Computed values

PBEsol+DMFT at 600 K with a fixed double counting predicts that GaTiGe (Cmcm) has a magnetic-ion share of the DMFT DOS at the gap edge where that share is smaller (0 if gapless or if a wide band sets the gap) of 0.00 % and an electronic heat capacity coefficient by DMFT of 4.41 mJ/(mol K²). r2SCAN+DMFT at 600 K with a fixed double counting predicts that SnNi$_{2}$CaAs (I4mm) has a magnetic-ion share of the DMFT DOS at the gap edge where that share is smaller (0 if gapless or if a wide band sets the gap) of 0.00 % and an electronic heat capacity coefficient by DMFT of 8.55 mJ/(mol K²). PBEsol+DMFT at 600 K with a fixed double counting gives Ca2NiGe2 (C2/m) a magnetic-ion share of the DMFT DOS at the gap edge where that share is smaller (0 if gapless or if a wide band sets the gap) of 0.00 % and an electronic heat capacity coefficient by DMFT of 6.25 mJ/(mol K²). PBEsol+DMFT at 600 K with a fixed double counting gives Ni$_{3}$Ti$_{5}$ (R$\bar{3}$m) (double counting: fixed, bands: pbesol, kelvin: 600) a magnetic-ion share of the DMFT DOS at the gap edge where that share is smaller (0 if gapless or if a wide band sets the gap) of 0.00 % and an electronic heat capacity coefficient by DMFT of 34.48 mJ/(mol K²). PBEsol+DMFT at 600 K with a fixed double counting gives GaVTi$_{2}$ (P4/mmm) a magnetic-ion share of the DMFT DOS at the gap edge where that share is smaller (0 if gapless or if a wide band sets the gap) of 0.00 % and an electronic heat capacity coefficient by DMFT of 38.4 mJ/(mol K²). r2SCAN+DMFT at 600 K with a fixed double counting predicts that L10 PtNi has a magnetic-ion share of the DMFT DOS at the gap edge where that share is smaller (0 if gapless or if a wide band sets the gap) of 0.00 % and an electronic heat capacity coefficient by DMFT of 12.48 mJ/(mol K²). Measurements on Pt0.5Ni0.5 (alloy, disordered fcc, Fm-3m) find a Sommerfeld coefficient of 12.81 mJ/(mol K²) (polycrystal, disordered, low-temperature specific heat). PBEsol+DMFT at 600 K with a fixed double counting predicts that Ta2Co21B6 (Fm-3m) has a magnetic-ion share of the DMFT DOS at the gap edge where that share is smaller (0 if gapless or if a wide band sets the gap) of 0.00 % and an electronic heat capacity coefficient by DMFT of 237.2 mJ/(mol K²). PBEsol+DMFT at 600 K with a fixed double counting predicts that Rh$_{2}$V (Immm) (double counting: fixed, bands: pbesol, kelvin: 600) has a magnetic-ion share of the DMFT DOS at the gap edge where that share is smaller (0 if gapless or if a wide band sets the gap) of 0.00 % and an electronic heat capacity coefficient by DMFT of 10.2 mJ/(mol K²). PBEsol+DMFT at 600 K with a fixed double counting predicts that CoFe$_{3}$Y$_{4}$B$_{4}$ (Pmm2) has a magnetic-ion share of the DMFT DOS at the gap edge where that share is smaller (0 if gapless or if a wide band sets the gap) of 0.00 % and an electronic heat capacity coefficient by DMFT of 42 mJ/(mol K²). PBEsol+DMFT at 600 K with a fixed double counting predicts that AlFeSi (P4/nmm) (double counting: fixed, bands: pbesol, kelvin: 600) has a magnetic-ion share of the DMFT DOS at the gap edge where that share is smaller (0 if gapless or if a wide band sets the gap) of 0.00 % and an electronic heat capacity coefficient by DMFT of 4.5 mJ/(mol K²). PBEsol+DMFT at 600 K with a fixed double counting predicts that SnTi$_{5}$ (P2$_{1}$/m) (double counting: fixed, bands: pbesol, kelvin: 600) has a magnetic-ion share of the DMFT DOS at the gap edge where that share is smaller (0 if gapless or if a wide band sets the gap) of 0.00 % and an electronic heat capacity coefficient by DMFT of 17.16 mJ/(mol K²). PBEsol+DMFT at 600 K with a fixed double counting gives Ti$_{3}$ZrC$_{2}$ (R$\bar{3}$m) (double counting: fixed, bands: pbesol, kelvin: 600) a magnetic-ion share of the DMFT DOS at the gap edge where that share is smaller (0 if gapless or if a wide band sets the gap) of 0.00 % and an electronic heat capacity coefficient by DMFT of 7.08 mJ/(mol K²). r2SCAN+DMFT at 600 K with a fixed double counting predicts that Ga$_{6}$Ti (P6$_{3}$/mmc) has a magnetic-ion share of the DMFT DOS at the gap edge where that share is smaller (0 if gapless or if a wide band sets the gap) of 0.00 % and an electronic heat capacity coefficient by DMFT of 8.19 mJ/(mol K²). PBEsol+DMFT at 600 K with a fixed double counting predicts that Ga$_{3}$CoV$_{4}$ (P$\bar{4}$m2) (double counting: fixed, bands: pbesol, kelvin: 600) has a magnetic-ion share of the DMFT DOS at the gap edge where that share is smaller (0 if gapless or if a wide band sets the gap) of 0.00 % and an electronic heat capacity coefficient by DMFT of 32.8 mJ/(mol K²). r2SCAN+DMFT at 600 K with a fixed double counting predicts that Co$_{5}$V$_{7}$H$_{10}$ (P4/mmm) (double counting: fixed, bands: r2scan, kelvin: 600) has a magnetic-ion share of the DMFT DOS at the gap edge where that share is smaller (0 if gapless or if a wide band sets the gap) of 0.00 % and an electronic heat capacity coefficient by DMFT of 167 mJ/(mol K²). PBEsol+DMFT at 600 K with a fixed double counting gives Fe$_{4}$NaSb$_{12}$ skutterudite (double counting: fixed, bands: pbesol, kelvin: 600) a magnetic-ion share of the DMFT DOS at the gap edge where that share is smaller (0 if gapless or if a wide band sets the gap) of 0.00 % and an electronic heat capacity coefficient by DMFT of 148 mJ/(mol K²). Experiment gives Fe4NaSb12 (Im-3) a Sommerfeld coefficient of 145 mJ/(mol K²) (below 14 K, from the heat capacity, on a polycrystal). r2SCAN+DMFT at 600 K with a fixed double counting predicts that MoTaTi (C2/m) has a magnetic-ion share of the DMFT DOS at the gap edge where that share is smaller (0 if gapless or if a wide band sets the gap) of 0.00 % and an electronic heat capacity coefficient by DMFT of 6.66 mJ/(mol K²). PBEsol+DMFT at 600 K with a fixed double counting gives FeTi$_{10}$Sb$_{5}$ (I422) a magnetic-ion share of the DMFT DOS at the gap edge where that share is smaller (0 if gapless or if a wide band sets the gap) of 0.00 % and an electronic heat capacity coefficient by DMFT of 47.8 mJ/(mol K²). r2SCAN+DMFT at 600 K with a fixed double counting predicts that Ni$_{2}$Co$_{3}$Y (P6/mmm) has a magnetic-ion share of the DMFT DOS at the gap edge where that share is smaller (0 if gapless or if a wide band sets the gap) of 0.00 % and an electronic heat capacity coefficient by DMFT of 46.8 mJ/(mol K²). r2SCAN+DMFT at 600 K with a fixed double counting gives Al$_{6}$Fe$_{5}$Si$_{2}$ (I$\bar{4}$3m) (double counting: fixed, bands: r2scan, kelvin: 600) a magnetic-ion share of the DMFT DOS at the gap edge where that share is smaller (0 if gapless or if a wide band sets the gap) of 0.00 % and an electronic heat capacity coefficient by DMFT of 101 mJ/(mol K²). r2SCAN+DMFT at 600 K with a fixed double counting gives GaNiZr (P$\bar{6}$2m) a magnetic-ion share of the DMFT DOS at the gap edge where that share is smaller (0 if gapless or if a wide band sets the gap) of 0.00 % and an electronic heat capacity coefficient by DMFT of 2.28 mJ/(mol K²). PBEsol+DMFT at 600 K with a fixed double counting predicts that Mo3Mn3C (Fd-3m) (double counting: fixed, bands: pbesol, kelvin: 600) has a magnetic-ion share of the DMFT DOS at the gap edge where that share is smaller (0 if gapless or if a wide band sets the gap) of 0.00 % and an electronic heat capacity coefficient by DMFT of 30.8 mJ/(mol K²). PBEsol+DMFT at 600 K with a fixed double counting gives Sn$_{3}$Ti$_{2}$ (Cmce) a magnetic-ion share of the DMFT DOS at the gap edge where that share is smaller (0 if gapless or if a wide band sets the gap) of 0.00 % and an electronic heat capacity coefficient by DMFT of 7.5 mJ/(mol K²). PBEsol+DMFT at 600 K with a fixed double counting gives CdNi (Fd$\bar{3}$m) a magnetic-ion share of the DMFT DOS at the gap edge where that share is smaller (0 if gapless or if a wide band sets the gap) of 0.00 % and an electronic heat capacity coefficient by DMFT of 6.66 mJ/(mol K²). r2SCAN+DMFT at 600 K with a fixed double counting predicts that In$_{2}$Ti$_{4}$C (Pnnm) (double counting: fixed, bands: r2scan, kelvin: 600) has a magnetic-ion share of the DMFT DOS at the gap edge where that share is smaller (0 if gapless or if a wide band sets the gap) of 0.00 % and an electronic heat capacity coefficient by DMFT of 20.44 mJ/(mol K²). r2SCAN+DMFT at 600 K with a fixed double counting gives ScNi5 (F-43m) (double counting: fixed, bands: r2scan, kelvin: 600) a magnetic-ion share of the DMFT DOS at the gap edge where that share is smaller (0 if gapless or if a wide band sets the gap) of 0.00 % and an electronic heat capacity coefficient by DMFT of 29.22 mJ/(mol K²). r2SCAN+DMFT at 600 K with a fixed double counting gives AlBe$_{8}$Mn$_{18}$Si$_{27}$ (P4mm) (double counting: fixed, bands: r2scan, kelvin: 600) a magnetic-ion share of the DMFT DOS at the gap edge where that share is smaller (0 if gapless or if a wide band sets the gap) of 0.00 % and an electronic heat capacity coefficient by DMFT of 38 mJ/(mol K²). PBEsol+DMFT at 600 K with a fixed double counting gives LaCoSi (P4/nmm) (double counting: fixed, bands: pbesol, kelvin: 600) a magnetic-ion share of the DMFT DOS at the gap edge where that share is smaller (0 if gapless or if a wide band sets the gap) of 0.00 % and an electronic heat capacity coefficient by DMFT of 11.4 mJ/(mol K²). PBEsol+DMFT at 600 K with a fixed double counting gives Co2B (I4/mcm) (double counting: fixed, bands: pbesol, kelvin: 600) a magnetic-ion share of the DMFT DOS at the gap edge where that share is smaller (0 if gapless or if a wide band sets the gap) of 0.00 % and an electronic heat capacity coefficient by DMFT of 32.91 mJ/(mol K²). In experiments on Co2B (I4/mcm), the Sommerfeld coefficient is 13.401 mJ/(mol K²). r2SCAN+DMFT at 600 K with a fixed double counting gives Ga$_{8}$Ni$_{3}$Y$_{3}$ (Cm) a magnetic-ion share of the DMFT DOS at the gap edge where that share is smaller (0 if gapless or if a wide band sets the gap) of 0.00 % and an electronic heat capacity coefficient by DMFT of 15.7 mJ/(mol K²). r2SCAN+DMFT at 600 K with a fixed double counting predicts that V11Mn8Al5 (Cmmm) (double counting: fixed, bands: r2scan, kelvin: 600) has a magnetic-ion share of the DMFT DOS at the gap edge where that share is smaller (0 if gapless or if a wide band sets the gap) of 0.00 % and an electronic heat capacity coefficient by DMFT of 216 mJ/(mol K²). PBEsol+DMFT at 600 K with a fixed double counting gives cobalt disilicide (CoSi2) (I4/mcm) a magnetic-ion share of the DMFT DOS at the gap edge where that share is smaller (0 if gapless or if a wide band sets the gap) of 0.00 % and an electronic heat capacity coefficient by DMFT of 2.94 mJ/(mol K²). In experiments on CoSi2 (Fm-3m), the Sommerfeld coefficient is 3.69 mJ/(mol K²) (low-temperature specific heat).